HSE06 run on BaAuP (P2_13) finished: calculated bandgap = 1.08 eV
r2SCAN+D3(BJ)-ATM run on Zr3In (P63/mmc), (10-10) surface, 10.8 Å film finished: work function = 3.31 eV
r2SCAN run on LaTaN2O (Fmmm), uniaxial strain ε = +1.5% along [100] finished: calculated minimum direct band gap = 1.073 eV [experiment: unstrained LaTaN2O (alloy, Imma): band gap = 2.0 eV (optical measurement)]
r2SCAN run on CuNi3Se4 (P-4m2) finished: bulk elastic modulus = 78 GPa
r2SCAN run on danburite (CaSi2B2O8), evaluated at temperature T = 300 K finished: lattice contribution to the thermal conductivity parallel to a = 7.7 W/m-K, lattice contribution to the b-axis thermal conductivity = 6.8 W/m-K, κL along c = 6.3 W/m-K
harmonic phonons (r2SCAN+U, with PBEsol+U's Born charges) run on ferric oxide (C2/m), element: Fe finished: r2SCAN+U rms vibrational amplitude of Fe per Cartesian direction at 0 K = 0.0391 Å, r2SCAN+U rms vibrational amplitude of Fe per Cartesian direction at 298 K = 0.068 Å
r2SCAN run on magnesium hexafluorostannate (11-20) surface (R-3), outermost layer half a layer of F, subsurface half a layer of F and F, from the bulk band edges finished: surface electron affinity = 5.17 eV
r2SCAN run on Mg2HfZn9 (R-3m) finished: real part of the dielectric function at 633 nm = 0.24, imaginary part of the relative permittivity at 633 nm = 26
r2SCAN+rVV10 run on Rb3BAs2 (C2/c) finished: G = 8.4 GPa, tensile modulus = 21.8 GPa, Poisson ratio = 0.30, mass density = 3.41 g/cm3, B = 18.2 GPa, universal anisotropy index (5G_V/GR + KV/KR − 6) = 0.76 [experiment: density = 3.334 g/cm³ (monoclinic, single crystal, X-ray density)]
HSE06 run on Ag2Ga2STe3 (C2), 1.5 GPa finished: lowest ω_opt(Γ) (< 0 if imaginary) = 28.88 cm^-1
r2SCAN shifted to the HSE06 gap+SOC run on Ba2Pb (Pnma) finished: calculated optical absorption onset relative to Eg = 0.07 eV, E_onset (direct absorption, α = 10/μm) = 1.01 eV, α_dir(589 nm) = 55 per μm, ideal solar cell efficiency for a 0.5 μm thick absorber with direct absorption only = 3.4 %
r2SCAN run on TlSmMo2O8 (Pbcn) finished: electron band mass = 2.20 m_e
r2SCAN run on Ti3SnO (Cmcm) finished: number of electrons in occupied 2p states per O atom = 4.9, O 2p-band center vs. EF (occupied states) = -7.80 eV
rVV10 run on BiSbSe2Te (P2_1/m), 3 GPa finished: cell volume per atom = 29.1 Å³/atom
r2SCAN run on Co7Ir (Fm-3m) finished: L* = 84, a* (CIELAB colour) = -2
r2SCAN+U run on NiCo(TeO3)2 (C2), evaluated at temperature T = 300 K finished: frequency below which phonons contribute 50% of κL = 42 cm^-1, frequency below which phonons contribute 90% of κL = 166 cm^-1